Au2CuGe (P4/mmm, no. 123)
functional: r2SCAN
volume: 16.2 Å³ per atom

ZnNi2O3(O2) (C2/m)
functional: r2SCAN
volume: 10.6 Å³ per atom

BSi2As (I-42d), +1.5% biaxial strain in the (001) plane
functional: PBEsol
volume: 16.5 Å³ per atom

FeAl (Imma), +3% biaxial strain in the (001) plane
functional: PET-OMat-S (machine-learned potential)
volume: 13.0 Å³ per atom
expt.: unstrained FeAl (Pm-3m): volume 12.32 Å³/atom (diffraction)

InAlP2 (P-4m2, no. 115), +1% biaxial strain in the (001) plane
functional: PET-OMat-S+D3(BJ) (machine-learned potential)
volume: 22.9 Å³ per atom

Ti4Nb3Rh (Pmmm, no. 47)
functional: r2SCAN
volume: 16.6 Å³ per atom

C17H10FN3O2 (P-1, no. 2)
functional: r2SCAN+rVV10
volume: 9.5 Å³ per atom
expt.: volume 10.26 Å³/atom (293 K, diffraction)

B3AlP3As (Pmm2)
functional: PET-OMat-S (machine-learned potential)
volume: 14.2 Å³ per atom

Mo2Mn3Ni (P6_3/mmc, no. 194)
functional: r2SCAN
volume: 13.3 Å³ per atom

La5Ge3N (I4/mcm, no. 140)
functional: r2SCAN
volume: 27.7 Å³ per atom

AgCd2AlTe4 (I-42m, no. 121), +3% biaxial strain in the (001) plane
functional: LDA
volume: 31.1 Å³ per atom

MgAlGeN3 (P21)
functional: HSEsol
volume: 11.1 Å³ per atom

La5Ga2Bi (I4/mcm, no. 140)
functional: r2SCAN
volume: 31.9 Å³ per atom

BiPtS3 (Pnma)
functional: r2SCAN+rVV10
volume: 20.6 Å³ per atom

KY2AuTe4 (Cmcm, no. 63)
functional: r2SCAN+rVV10
volume: 31.6 Å³ per atom

Sr2CeThAs4 (P2/m)
functional: r2SCAN+rVV10
volume: 28.9 Å³ per atom

SrSnTeO6 (P312, no. 149)
functional: r2SCAN
volume: 14.6 Å³ per atom

Li3VTe4 (P-43m, no. 215)
functional: HSE06
remark: doubtful: two programs disagree under PBEsol
volume: 36.0 Å³ per atom

K2ThCu2S4 (C2/m, no. 12)
functional: r2SCAN
volume: 23.2 Å³ per atom

LiZnPO4 (I-4)
functional: PBEsol
volume: 11.9 Å³ per atom
expt.: LiZnPO4 (Cc): volume 11.97 Å³/atom (diffraction)

Nb3MnIr4 (Pmma, no. 51)
functional: r2SCAN
volume: 15.4 Å³ per atom

AgCd2AlS4 (I-42m, no. 121)
functional: PBEsol
volume: 22.6 Å³ per atom

CrRu2 (Pnma)
functional: PET-OMat-S (machine-learned potential)
volume: 13.3 Å³ per atom

Hf4Nb2Ga3C3 (C2/c, no. 15)
functional: r2SCAN
volume: 15.5 Å³ per atom

CuSnSb2 (I-42d, no. 122)
functional: WC
volume: 29.7 Å³ per atom

Pd2In3 (P-3m1, no. 164)
functional: CHGNet 0.3.0 (machine-learned potential)
volume: 20.8 Å³ per atom

CaZrRh2 (P4/mmm, no. 123)
functional: r2SCAN
volume: 18.9 Å³ per atom

PbMo6O12 (I4/m, no. 87)
functional: HSE06
volume: 11.7 Å³ per atom

NbIn2 (P4/mmm, no. 123)
functional: r2SCAN
volume: 21.6 Å³ per atom

CdMgSTe (Pmm2, no. 25), -2.25% biaxial strain in the (100) plane
functional: r2SCAN
volume: 28.2 Å³ per atom

SnGe4Pb7 (P3m1)
functional: PBEsol
volume: 27.1 Å³ per atom

Be4ZnSe5 (I-4m2, no. 119)
functional: SevenNet-l3i5 (machine-learned potential)
volume: 18.6 Å³ per atom